{"compound": "rhombohedral CaYAsSe", "space_group": "R3m", "method": "r2SCAN+rVV10", "highest phonon frequency [cm-1]": 265, "highest longitudinal phonon frequency at gamma [cm-1]": 265, "mean phonon frequency [cm-1]": 154, "Debye temperature of the mean phonon frequency [K]": 295, "widest phonon gap [cm-1]": 0, "zero point energy [meV/atom]": 28.6}
{"compound": "tetragonal AgCuCdSiTe4", "space_group": "I-4", "method": "r2SCAN+rVV10", "highest phonon frequency [cm-1]": 357, "highest longitudinal phonon frequency at gamma [cm-1]": 357, "mean phonon frequency [cm-1]": 133, "Debye temperature of the mean phonon frequency [K]": 255, "widest phonon gap [cm-1]": 147, "zero point energy [meV/atom]": 24.7}
{"compound": "tetragonal CaYbH2Cl2", "space_group": "P4mm", "method": "DFT (r2SCAN)", "highest phonon frequency [cm-1]": 1122, "highest longitudinal phonon frequency at gamma [cm-1]": 1119, "mean phonon frequency [cm-1]": 420, "Debye temperature of the mean phonon frequency [K]": 806, "widest phonon gap [cm-1]": 561, "zero point energy [meV/atom]": 78.1}
{"compound": "rhombohedral GaS", "space_group": "R3m", "method": "r2SCAN+rVV10", "highest phonon frequency [cm-1]": 377, "mean phonon frequency [cm-1]": 223, "Debye temperature of the mean phonon frequency [K]": 428, "widest phonon gap [cm-1]": 57, "zero point energy [meV/atom]": 41.5, "isochoric specific heat at 298 K [J/(g K)]": 0.438, "lab value": "GaS (hexagonal, P63/mmc): Debye temperature 215 K"}
{"compound": "tetragonal MnSnGeO6", "space_group": "P4_2nm", "method": "r2SCAN+U", "highest phonon frequency [cm-1]": 812, "mean phonon frequency [cm-1]": 421, "Debye temperature of the mean phonon frequency [K]": 808, "widest phonon gap [cm-1]": 51, "zero point energy [meV/atom]": 78.3, "isochoric specific heat at 298 K [J/(g K)]": 0.463}
{"compound": "triclinic BaAg2SiSe3S", "space_group": "P1", "method": "r2SCAN+rVV10", "highest phonon frequency [cm-1]": 517, "highest longitudinal phonon frequency at gamma [cm-1]": 517, "mean phonon frequency [cm-1]": 156, "Debye temperature of the mean phonon frequency [K]": 300, "widest phonon gap [cm-1]": 125, "zero point energy [meV/atom]": 29.0}
{"compound": "spinel ZnRh2O4", "method": "DFT (r2SCAN)", "highest phonon frequency [cm-1]": 628, "highest longitudinal phonon frequency at gamma [cm-1]": 626, "mean phonon frequency [cm-1]": 385, "Debye temperature of the mean phonon frequency [K]": 739, "widest phonon gap [cm-1]": 55, "zero point energy [meV/atom]": 71.6}
{"compound": "hexagonal EuCuP", "space_group": "P6_3/mmc", "method": "DFT (r2SCAN)", "highest phonon frequency [cm-1]": 337, "mean phonon frequency [cm-1]": 165, "Debye temperature of the mean phonon frequency [K]": 316, "widest phonon gap [cm-1]": 91, "zero point energy [meV/atom]": 30.7, "isochoric specific heat at 298 K [J/(g K)]": 0.285}
{"compound": "tetragonal Cu2AuInS4", "space_group": "I-42m", "method": "DFT (r2SCAN)", "highest phonon frequency [cm-1]": 325, "mean phonon frequency [cm-1]": 183, "Debye temperature of the mean phonon frequency [K]": 351, "widest phonon gap [cm-1]": 80, "zero point energy [meV/atom]": 34.0, "isochoric specific heat at 298 K [J/(g K)]": 0.324}
{"compound": "monoclinic Ag3GeSe2S2", "space_group": "C2", "method": "DFT (r2SCAN)", "highest phonon frequency [cm-1]": 355, "mean phonon frequency [cm-1]": 147, "Debye temperature of the mean phonon frequency [K]": 282, "widest phonon gap [cm-1]": 81, "zero point energy [meV/atom]": 27.4, "isochoric specific heat at 298 K [J/(g K)]": 0.305}
{"compound": "orthorhombic CrThS3", "space_group": "Pnma", "method": "DFT (r2SCAN)", "highest phonon frequency [cm-1]": 365, "highest longitudinal phonon frequency at gamma [cm-1]": 365, "mean phonon frequency [cm-1]": 196, "Debye temperature of the mean phonon frequency [K]": 376, "widest phonon gap [cm-1]": 0, "zero point energy [meV/atom]": 36.4}
{"compound": "HgCdSe2", "space_group": "Pmn21", "method": "r2SCAN+rVV10", "remark": "may be too low, without LO-TO splitting", "highest phonon frequency [cm-1]": 194}
{"compound": "monoclinic Li2Sn(OH)6", "space_group": "P2_1/c", "method": "DFT (r2SCAN)", "highest phonon frequency [cm-1]": 3633, "highest longitudinal phonon frequency at gamma [cm-1]": 3633, "mean phonon frequency [cm-1]": 907, "Debye temperature of the mean phonon frequency [K]": 1740, "widest phonon gap [cm-1]": 2290, "zero point energy [meV/atom]": 168.6}
{"compound": "TaS3", "space_group": "C2/m", "method": "r2SCAN+rVV10", "highest phonon frequency [cm-1]": 501, "mean phonon frequency [cm-1]": 253, "Debye temperature of the mean phonon frequency [K]": 485, "widest phonon gap [cm-1]": 61, "zero point energy [meV/atom]": 47.0, "isochoric specific heat at 298 K [J/(g K)]": 0.313}
{"compound": "rhombohedral Ba2CuO2F", "space_group": "R-3m", "method": "DFT (r2SCAN)", "highest phonon frequency [cm-1]": 683, "highest longitudinal phonon frequency at gamma [cm-1]": 683, "mean phonon frequency [cm-1]": 209, "Debye temperature of the mean phonon frequency [K]": 401, "widest phonon gap [cm-1]": 187, "zero point energy [meV/atom]": 38.9}
{"compound": "cubic Sm2Tc2O7", "space_group": "Fd-3m", "method": "DFT (r2SCAN)", "highest phonon frequency [cm-1]": 737, "mean phonon frequency [cm-1]": 340, "Debye temperature of the mean phonon frequency [K]": 653, "widest phonon gap [cm-1]": 45, "zero point energy [meV/atom]": 63.3, "isochoric specific heat at 298 K [J/(g K)]": 0.352}
{"compound": "hexagonal ScAlCO", "space_group": "P6_3mc", "method": "DFT (r2SCAN)", "highest phonon frequency [cm-1]": 829, "mean phonon frequency [cm-1]": 424, "Debye temperature of the mean phonon frequency [K]": 814, "widest phonon gap [cm-1]": 24, "zero point energy [meV/atom]": 78.9, "isochoric specific heat at 298 K [J/(g K)]": 0.704}
{"compound": "tetragonal CaCu2O4", "space_group": "I4_1/a", "method": "DFT (r2SCAN)", "highest phonon frequency [cm-1]": 691, "highest longitudinal phonon frequency at gamma [cm-1]": 691, "mean phonon frequency [cm-1]": 375, "Debye temperature of the mean phonon frequency [K]": 719, "widest phonon gap [cm-1]": 54, "zero point energy [meV/atom]": 69.7}
{"compound": "monoclinic Ca2BiCrO6", "space_group": "P2_1/m", "method": "r2SCAN+U", "highest phonon frequency [cm-1]": 669, "mean phonon frequency [cm-1]": 323, "Debye temperature of the mean phonon frequency [K]": 621, "widest phonon gap [cm-1]": 0, "zero point energy [meV/atom]": 60.2, "isochoric specific heat at 298 K [J/(g K)]": 0.457}
{"compound": "hexagonal CsCoCl3", "space_group": "P6_3/mmc", "method": "r2SCAN+U+rVV10", "highest phonon frequency [cm-1]": 279, "mean phonon frequency [cm-1]": 142, "Debye temperature of the mean phonon frequency [K]": 272, "widest phonon gap [cm-1]": 0, "zero point energy [meV/atom]": 26.3, "isochoric specific heat at 298 K [J/(g K)]": 0.399}
{"compound": "GaGeAsSe", "space_group": "P3m1", "method": "r2SCAN+rVV10", "highest phonon frequency [cm-1]": 318, "highest longitudinal phonon frequency at gamma [cm-1]": 318, "mean phonon frequency [cm-1]": 171, "Debye temperature of the mean phonon frequency [K]": 329, "widest phonon gap [cm-1]": 36, "zero point energy [meV/atom]": 31.9}
{"compound": "tetragonal CaRu2As2", "space_group": "I4/mmm", "method": "DFT (r2SCAN)", "highest phonon frequency [cm-1]": 288, "mean phonon frequency [cm-1]": 182, "Debye temperature of the mean phonon frequency [K]": 349, "widest phonon gap [cm-1]": 23, "zero point energy [meV/atom]": 33.9, "isochoric specific heat at 298 K [J/(g K)]": 0.296}
{"compound": "rhombohedral ScSiSe3", "space_group": "R-3", "method": "r2SCAN+rVV10", "highest phonon frequency [cm-1]": 572, "mean phonon frequency [cm-1]": 201, "Debye temperature of the mean phonon frequency [K]": 386, "widest phonon gap [cm-1]": 131, "zero point energy [meV/atom]": 37.4, "isochoric specific heat at 298 K [J/(g K)]": 0.365}
{"compound": "olivine-type LiInSiO4", "method": "DFT (r2SCAN)", "highest phonon frequency [cm-1]": 1070, "highest longitudinal phonon frequency at gamma [cm-1]": 1070, "mean phonon frequency [cm-1]": 431, "Debye temperature of the mean phonon frequency [K]": 827, "widest phonon gap [cm-1]": 160, "zero point energy [meV/atom]": 80.2}
{"compound": "natroxalate (Na2C2O4)", "method": "DFT (r2SCAN)", "highest phonon frequency [cm-1]": 1742, "highest longitudinal phonon frequency at gamma [cm-1]": 1742, "mean phonon frequency [cm-1]": 532, "Debye temperature of the mean phonon frequency [K]": 1020, "widest phonon gap [cm-1]": 450, "zero point energy [meV/atom]": 98.9}
{"compound": "CaGeSiO5", "space_group": "C2/c", "method": "DFT (r2SCAN)", "highest phonon frequency [cm-1]": 1023, "highest longitudinal phonon frequency at gamma [cm-1]": 1022, "mean phonon frequency [cm-1]": 455, "Debye temperature of the mean phonon frequency [K]": 874, "widest phonon gap [cm-1]": 100, "zero point energy [meV/atom]": 84.7}
{"compound": "Ti2Ni2GaSb", "space_group": "I-42d", "method": "DFT (r2SCAN)", "highest phonon frequency [cm-1]": 314, "highest longitudinal phonon frequency at gamma [cm-1]": 314, "mean phonon frequency [cm-1]": 206, "Debye temperature of the mean phonon frequency [K]": 396, "widest phonon gap [cm-1]": 0, "zero point energy [meV/atom]": 38.4}
{"compound": "cubic SrCu3Mn4O12", "space_group": "Im-3", "method": "r2SCAN+U", "remark": "may be too low, without LO-TO splitting", "highest phonon frequency [cm-1]": 680}
{"compound": "SrNi2P2", "space_group": "I4/mmm", "method": "DFT (r2SCAN)", "highest phonon frequency [cm-1]": 345, "mean phonon frequency [cm-1]": 198, "Debye temperature of the mean phonon frequency [K]": 381, "widest phonon gap [cm-1]": 85, "zero point energy [meV/atom]": 36.9, "isochoric specific heat at 298 K [J/(g K)]": 0.426, "lab value": "SrNi2P2 (Immm): Debye temperature 348 K (calorimetric, specific heat)"}
{"compound": "Ba3CaIr2O9", "space_group": "C2/c", "method": "DFT (r2SCAN)", "remark": "may be too low, without LO-TO splitting", "highest phonon frequency [cm-1]": 781}
{"compound": "triclinic MnNbF6", "space_group": "P-1", "method": "r2SCAN+U", "highest phonon frequency [cm-1]": 663, "highest longitudinal phonon frequency at gamma [cm-1]": 663, "mean phonon frequency [cm-1]": 253, "Debye temperature of the mean phonon frequency [K]": 485, "widest phonon gap [cm-1]": 0, "zero point energy [meV/atom]": 47.0}
{"compound": "Ba5Sb3", "space_group": "P63/mcm", "method": "r2SCAN+rVV10", "remark": "may be too low, without LO-TO splitting", "highest phonon frequency [cm-1]": 135}